r²SCAN+rVV10 gives CaScSb (I4/mmm, #139) (remark: the magnetic order is undecided) a largest local moment of 0.50 Bohr magnetons, a magnetic polarization J of 0.11 T, an unsigned degree of spin polarisation at EF of 50 % and an energetic preference for ferromagnetism over the lowest-lying alternative ordering of 1 meV per magnetic atom.
HSE predicts that the manganese(III) fluoride (111̄) surface (C2/c, #15) (terminated by F over 2 F, from the bulk band edges) has a CBM depth below vacuum of 7.1 eV.
r²SCAN predicts that Sr2ZrSnO6 (P21/c) has a band center of the strongest IR absorption of 581 cm-1, an intensity of the strongest IR band of 1161 km/mol, a total infrared intensity of 9673 km/mol and a wavenumber of the highest-lying longitudinal polar phonon of 728 cm-1.
r²SCAN + spin-orbit coupling predicts that electrons in BiInO2 (P63/mmc) (remark: The undoped crystal's own electrons and holes change the coefficient by 10 μV/K or more up to 10²¹ per cm³ at 300 K, up to 10²¹ at 600 K and up to 10²¹ at 900 K, and the second set's often at heavier doping and lower temperature too. Those values, of which some even have their sign reversed, hang on the overlap, and on giving electrons and holes the same relaxation time. r2SCAN can close a real gap) has a Seebeck coefficient at 300 K and a carrier concentration of 1e+18 cm⁻³ of 0 uV/K, a Seebeck coefficient at 300 K and a carrier concentration of 1e+19 cm⁻³ of 0 uV/K, a Seebeck coefficient at 300 K and a carrier concentration of 1e+20 cm⁻³ of 1 uV/K and a Seebeck coefficient at 300 K and a carrier concentration of 1e+21 cm⁻³ of 2 uV/K.
LDA gives MgPb₅SSe₅ (P2/m, #10) (+4.5% biaxial strain in the (001) plane, other dimensions held) a strain-induced change in total energy of 39.05 meV atom⁻¹ and an avg. in-plane stress (+ = tension) of 4.875 GPa.
r²SCAN predicts that RbIF₂ (C2/m, #12) has a one-third of the trace of the high-frequency dielectric tensor of 2.318 and a n∞ (orientational average) of 1.523.
r²SCAN shifted to the HSE06 gap predicts that Ba₃Pb₂(BO₃)₃Cl (C222₁, #20) has a direct optical absorption onset E_onset at 1 μm⁻¹ of 4.72 eV, a theoretical onset–gap separation (E_onset − E_gap) of 0.27 eV, a direct optical absorption onset E_onset at 10 μm⁻¹ of 5.01 eV, a direct absorption coefficient at 589 nm of 0.00 per μm and an ideal solar conversion efficiency of a 0.5 micron thick PV cell without phonon-assisted absorption of 0.0 %.
GGA-PBEsol gives Ag₂CoSnS₄ (I4̄, #82) (-0.5% biaxial strain in the (001) plane) (remark: doubtful: the gap is so narrow that the bands may be crossed or inverted) a theoretical band gap Eg of 0.1 eV.
r²SCAN gives Ba₂Pt₆GaAs (R3̄m, #166) (remark: metallic, and in good metals electrons carry most of the heat) a B/G ratio of 4.10, a longitudinal wave velocity of 3.53 km s⁻¹, a speed of sound (transverse waves) of 1.52 km s⁻¹, a mean sound velocity vm of 1.71 km s⁻¹, a T_Debye of 182 K and a glass limit of κ_lat of 0.47 W/m·K.
r²SCAN gives delafossite LaCuO₂ (R3̄m, #166) an αe of 2.23, an e⁻ polaron binding energy of 103 meV, an electron-polaron mass m_pol of 1.3 mₑ and an average LO phonon energy of 45 meV.
r²SCAN predicts that monazite-type bismuth phosphate has a volume per atom of 12 Å^3/atom. Experimentally, BiPO4 (P21/m) has a volume of 13.44 Å³/atom (diffraction).
GGA-PBEsol gives CaAl₂As₂ (R3̄m, #166) (+1.8% shear strain between [1-100] and [11-20]) a strain-induced change in total energy of 1.108 meV atom⁻¹ and a shear stress component of 0.859 GPa.
r²SCAN+rVV10 shifted to the HSE06 gap gives SrSnTe₂ (R3̄m, #166) a theoretical onset–gap separation (E_onset − E_gap) of 0.29 eV, a direct optical absorption onset E_onset at 10 μm⁻¹ of 2.27 eV, a direct absorption coefficient at 589 nm of 3.6 per μm and an ideal solar conversion efficiency of a 0.5 micron thick PV cell without phonon-assisted absorption of 21.6 %.
GGA-PBEsol gives Ti₂AlAg (P4/mmm, #123) a lowest zone-center optical phonon frequency (negative if imaginary) of 159.7 cm-1.
r²SCAN + spin-orbit coupling predicts that holes in TaPtS₅ (Cmcm, #63) (remark: The undoped crystal's own electrons and holes change the coefficient by 10 μV/K or more up to 10²⁰ per cm³ at 300 K, up to 10²¹ at 600 K and up to 10²¹ at 900 K, and the second set's often at heavier doping and lower temperature too. Those values hang on the overlap, and on giving electrons and holes the same relaxation time. r2SCAN can close a real gap. HSE06 gives these bands no gap) has a Seebeck coefficient at 300 K and a carrier concentration of 1e+18 cm⁻³ of 4 uV/K, a Seebeck coefficient at 300 K and a carrier concentration of 1e+19 cm⁻³ of 4 uV/K and a Seebeck coefficient at 300 K and a carrier concentration of 1e+20 cm⁻³ of 5 uV/K.
r²SCAN predicts that La₆CoRu (R3̄, #148) has a C11 of 50.1 GPa, a C12 of 25.0 GPa, a C13 of 21.0 GPa, a C33 of 65.3 GPa, a C44 of 10.0 GPa and a C14 of -1.9 GPa.
r²SCAN gives Ti₂Ni₂Zn₃ (C2/m, #12) a ρ_calc of 7.100 g/cc, a mean NN distance of 2.417 Å, a length of lattice vector a of 8.379 Å, a unit cell dimension b of 3.990 Å, a cell length c of 6.096 Å and a conventional unit cell angle β of 110.1 °.
r²SCAN gives LaRh₂Cu₃ (P6/mmm, #191) a plasma energy ħω_p of 3.07 eV, a root-mean-square Fermi velocity of 2.82 ×10⁵ m/s, a bulk resistivity × electron mean free path of 17.1 ×10⁻¹⁶ Ω m², a minimum plasma energy ħω_p of 2.95 eV, a largest principal value of ωp of 3.31 eV and a best-axis ρλ of 16.7 ×10⁻¹⁶ Ω m².
r²SCAN+U predicts that LiMoO₂ (R3̄m, #166) has an incompressibility of 101 GPa.
r²SCAN+rVV10 with dielectric-dependent hybrid r²SCAN band edges gives I4̄2d CuAlSe₂(110) deposited on P4̄m2 Ga₂AsP(112) [zincblende (110)], fit 2 (remark: not checked against measurements) a valence band offset Ev(CuAlSe₂) − Ev(Ga₂AsP) of -0.45 eV and a conduction band offset Ec(CuAlSe₂) − Ec(Ga₂AsP) of 0.26 eV.
HSE gives Cs₄SnGe₈ (P1, #1) a theoretical minimum vertical gap between the valence and conduction bands of 2.13 eV and a theoretical Eg (with SOC) of 2.09 eV.
r²SCAN predicts that La2MgAl7 (P-4m2) has a shear modulus G of 33.3 GPa, a Young modulus of 85.9 GPa, a lateral contraction ratio ν of 0.29, a ρ_calc of 3.73 g/cc, a K of 68.0 GPa and a universal anisotropic index of 0.31.
r²SCAN predicts that Sr₂RhAgC (P4/mmm, #123) has a plasma energy ħω_p of 4.22 eV, a root-mean-square Fermi velocity of 7.05 ×10⁵ m/s, a bulk resistivity × electron mean free path of 20.0 ×10⁻¹⁶ Ω m², a minimum plasma energy ħω_p of 2.12 eV, a largest principal value of ωp of 6.66 eV and a best-axis ρλ of 8.18 ×10⁻¹⁶ Ω m².
r²SCAN with HSE06 band edges gives Al_Mg in SrMgP₃O₂N₅ (P2₁/c, #14) (remark: further charges may be stable) an unpaired-electron count n_unp at a net charge of +1 of 0.00 and an unpaired-electron count n_unp at a net charge of 0 of 1.